r²SCAN predicts that YCu4 in I4/mmm has a volume per atom of 15.2 Å³/atom.
r²SCAN+rVV10 gives Rb2Nd2NpS6 in C2/m, monoclinic a volume per atom of 30.9 Å³/atom.
r²SCAN gives Zn3Al2S6 in R3 a volume per atom of 20.7 Å³/atom.
PBEsol gives ordered FrCs1.5Na0.5H3 in Cm, monoclinic a volume per atom of 27.9 Å³/atom.
r²SCAN predicts that LaGa2Al6 in P4/mmm, tetragonal has a volume per atom of 18.4 Å³/atom.
r²SCAN+U predicts that BaGd2NiO5 in Immm, orthorhombic has a volume per atom of 14.1 Å³/atom. In the lab, it shows a volume of 14.07 Å³/atom (diffraction).
PET-MAD-S 1.6 (machine-learned potential) predicts that Rb2CuPo2 in Ibam, orthorhombic ((001) biaxial strain, ε = +0.5%) has a volume per atom of 39.9 Å³/atom.
r²SCAN predicts that Fe4Ni5 in I4/mmm, tetragonal has a volume per atom of 11.2 Å³/atom.
PBEsol gives Ni3C in R-3c (+2% uniaxial strain along [11-20]) a volume per atom of 9.5 Å³/atom.
PBEsol predicts that Ag2ZnSiSTe3 in Cm has a volume per atom of 26.5 Å³/atom.
r²SCAN predicts that Ru3Ge4As3 in R-3m, rhombohedral has a volume per atom of 16.3 Å³/atom.
r²SCAN gives LaCeH2Se2 in P-6m2, hexagonal a volume per atom of 19.4 Å³/atom.
r²SCAN gives SrCuGe in I41md a volume per atom of 22.9 Å³/atom.
r²SCAN predicts that FeB-type HfB in Pnma has a volume per atom of 12.9 Å³/atom.
r²SCAN+rVV10 gives ordered WVS0.5Te3.5 in P3m1, trigonal a volume per atom of 24.8 Å³/atom.
HSE06 gives LiIr2Si in Fm-3m, cubic a volume per atom of 11.9 Å³/atom.
r²SCAN predicts that Ga7BIn4P8As4 in Fmm2, orthorhombic has a volume per atom of 21.9 Å³/atom.
r²SCAN predicts that ordered Zr0.5Ti1.5B in P-1, triclinic ((100) biaxial strain, ε = -0.75%) has a volume per atom of 13.8 Å³/atom.
r²SCAN+U predicts that Pb5MnSb2O11 in Cmcm has a volume per atom of 15.2 Å³/atom. Experiment gives it a volume of 14.98 Å³/atom (diffraction).
r²SCAN+D3(BJ) gives BiAsSe in C2/m, monoclinic (under 0.5 GPa pressure) a volume per atom of 27.1 Å³/atom.
r²SCAN predicts that Y3Pt2Au in P4/mmm, tetragonal has a volume per atom of 21.8 Å³/atom.
r²SCAN predicts that Ag5InSn in C2/c, monoclinic has a volume per atom of 19.2 Å³/atom.
r²SCAN predicts that Ag3Ga2BiSe6 in C2/m, monoclinic has a volume per atom of 21.8 Å³/atom.
r²SCAN gives BaSc15C10 in Im-3m, cubic a volume per atom of 16.6 Å³/atom.
PBEsol predicts that GeS2 in Fdd2 (-1.6% uniaxial strain along [010]) has a volume per atom of 27.1 Å³/atom. Experiment gives unstrained GeS2 (Fdd2) a volume of 24.82 Å³/atom (diffraction).
optB88-vdW gives CrSi2 in Fddd a volume per atom of 12.0 Å³/atom. When CrSi2 (P6422) is measured, the volume is 12.02 Å³/atom (diffraction).
r²SCAN gives LaZn3As3 in Pnma, orthorhombic a volume per atom of 21.4 Å³/atom. In the lab, it shows a volume of 21.41 Å³/atom (296 K, diffraction).
WC gives Cs2OsO2Br4 in C2/m, monoclinic a volume per atom of 32.3 Å³/atom.
r²SCAN gives LiBa2AgO4 in P4/mmm a volume per atom of 16.0 Å³/atom.
HSE06 gives NiPdAu2In in P3m1, trigonal a volume per atom of 17.8 Å³/atom.
PBEsol gives Zr2MoRh in P4/mmm a volume per atom of 17.6 Å³/atom.
r²SCAN+rVV10 gives Ba2OSe in I-42d, tetragonal a volume per atom of 29.6 Å³/atom.